Rb₂LiYF₆ (rubidium lithium yttrium fluoride) (space group Fm3̄m, no. 225) by DFT (r2SCAN) → enthalpy of formation -3.60 eV/atom
ordered Na₀.₇₅Li₀.₂₅Br (space group Pm3̄m, no. 221) by PET-OMAD-S (machine-learned potential) → enthalpy of formation -1.64 eV/atom
ordered Hf₀.₅Zr₀.₅SiO₄ (space group I4̄m2, no. 119) by DFT-PBEsol → mean phonon thermal conductivity κ_ph at a temperature of 300 K 16.54 W/(m K), 300 K lattice thermal conductivity (LTC) transverse to the c axis 16.06 W/(m K), lattice thermal conductivity κ_L along c at 300 K 17.50 W/(m K), mean κ_lat of the monoisotopic crystal at T = 300 K 16.68 W/(m K)
TaMo₃S₈ (tantalum molybdenum sulfide) (space group Imm2, no. 44), +4.5% (010) biaxial strain, out-of-plane dimension fixed by r2SCAN+D3(BJ) → calculated band gap 0.00 eV
cesium orthovanadate (space group Imm2, no. 44) by r2SCAN+rVV10 → volumetric mass density 4.62 g/cc, formation energy with respect to competing phases 38 meV atom⁻¹, cohesive energy 4.71 eV/atom
half-Heusler TiCoSb (space group F-43m) by DFT (LDA) → calculated band gap 1.13 eV
half-Heusler TiNiSn (space group F-43m), at 5 GPa by DFT (r2SCAN) → cell length a 5.842 angstrom, volumetric mass density 7.506 g/cc, mean nearest-neighbour (NN) spacing 2.529 angstrom, minimum first-shell distance around Ti 2.529 angstrom, maximum first-shell Ti–neighbour separation r_max 2.529 angstrom, (V − V_0)/V_0 -3.341 %; vs measured: TiNiSn (AgAsMg type, F-43m) at ambient pressure: density = 7.14 g/cm³ (powder, X-ray density); TiNiSn (half-Heusler, F-43m) at ambient pressure: a = 5.931 Å (synchrotron powder XRD)
3R-tantalum carbosulfide, I_{S} defect, substituted fraction x = 1/14 by DFT (LDA) (remark: doubtful: it includes the strain energy of another functional's geometry) → substitution energy E_sub 0.93 eV
Fe₂TeSO₈F₂ (space group C2, no. 5) by PBE0 (remark: not the ground state) → maximum local spin moment 4.085 Bohr magnetons
ordered In₀.₅Al₀.₅ (space group Fd3̄m, no. 227) by DFT-PBEsol → volumetric mass density 5.457 g/cc, mean nearest-neighbour (NN) spacing 3.037 angstrom, cell length a 7.015 angstrom, average distance from the In site to its 8 nearest neighbors 3.037 angstrom
ordered Ba₀.₅Ca₀.₅ZrO₃ (space group Amm2, no. 38) by DFT-PBEsol → volume per atom 14.3 A^3/atom
rocksalt titanium carbide (space group Fm3̄m, no. 225), under 12 GPa pressure by PET-OMAD-S (machine-learned potential) → compression modulus 255 GPa; vs measured: TiC (Fm-3m): bulk modulus = 247 GPa (initial value from lattice parameter compression, shock-based marker pressure scale, high-pressure X-ray diffraction)
Mg₃Ni₂Al₂O₈ (magnesium nickel aluminum oxide) (space group C2/m, no. 12) by r2SCAN+U → net spin moment 0.00 μB/atom
HgI2 (space group Cmc21) by the Wannier-Mott model (on r2SCAN's masses and permittivity) → exciton Bohr radius (Wannier-Mott model) 7.2 angstrom, E_b (Wannier-Mott) 0.186 eV
V₂CO (space group R3̄m, no. 166) by DFT (r2SCAN) → shear elastic modulus 125.9 GPa, elastic modulus 323 GPa
Y-Nb-Sn compound YNb₆Sn₆ (space group P6/mmm, no. 191) by DFT (r2SCAN) → net spin moment 0.00 μB/atom